Simulation summary

We ran r2SCAN with HSE06 band edges on an aluminum vacancy in AlGeP [#156] (1a site, fractional coordinates 0, 0, 0, growth limit where the defect forms most readily) (remark: further charges may be stable) and found that its E_form (E_F at midgap) is 1.61 eV.
When S on N's site in 4H-AlN [P63mc] (site 2a at 0 0 0.31, in the growth that favours it most) is calculated with r2SCAN with HSE06 band edges (remark: further charges may be stable), the E_form at the VBM (q = +1) is -1.76 eV.
We ran DFT (r2SCAN) on a random alloy of Mo0.75Cr0.25P4 [C2/c] and found that its V/N is 16.0 Å3/atom.
We ran DFT (r2SCAN) on Rb2AsF6 [Fm-3m] and found that its average volume of rubidium atoms by Bader partitioning is 25.5 Å³, its average volume of arsenic atoms by Bader partitioning is 7.6 Å³ and its average volume of fluorine atoms by Bader partitioning is 16.3 Å³.
When Ba₂Mg₃Ag [#166] is calculated with DFT (r2SCAN), the PDOS(E_F) of barium 5d orbitals per eV per atom of Ba is 1.57 and the PDOS(E_F) of silver 4d orbitals per eV per atom of Ag is 0.034.
We ran r2SCAN+rVV10 on Bi₅Nb₃O₁₅ [#30] (remark: has imaginary modes; without LO-TO splitting) and found that its maximum zone-center phonon frequency (no LO-TO splitting) is 925 cm-1.
We ran PBE0 on akimotoite (MgSiO3) [R-3] and found that its elastic tensor component C33 is 375 GPa, its elastic tensor component C44 is 106 GPa and its elastic tensor component C66 is 156 GPa. Measurements on it find a C33 of 368 GPa (single crystal, Brillouin spectroscopy at room conditions), a C44 of 106 GPa (ilmenite, single crystal) and a C66 of 152 GPa (ilmenite, single crystal).
We ran DFT (r2SCAN) on CrMn₂InN [#123] and found that its ħω_p is 2.24 eV, its Fermi velocity v_F (rms) is 2.31 ×10⁵ m/s, its λ × ρ_0 is 25.4 ×10⁻¹⁶ Ω m², its minimum plasma energy ħω_p is 2.18 eV, its ω_p,max is 2.35 eV and its best-axis ρλ is 20.4 ×10⁻¹⁶ Ω m².
When Mn2CuGaN [P4/mmm] is calculated with DFT-PBEsol (remark: not the ground state), the V/N is 11.0 Å3/atom.
When a (010) slab of orthorhombic osmium diboride [#59] (top layer B, then B) is calculated with DFT (r2SCAN), the work function is 4.62 eV.
We ran r2SCAN+SOC on electrons in Ba2Ge5N8 [Pmn21] and found that its S (900 K, doping 1e+18 cm⁻³) is -482 μV K⁻¹, its S (900 K, doping 1e+19 cm⁻³) is -288 μV K⁻¹ and its S (900 K, doping 1e+20 cm⁻³) is -121 μV K⁻¹.
When the (110) surface of Pt8Cu7In3 [Cmmm] is calculated with r2SCAN+rVV10, the surface energy is 1.98 J/m².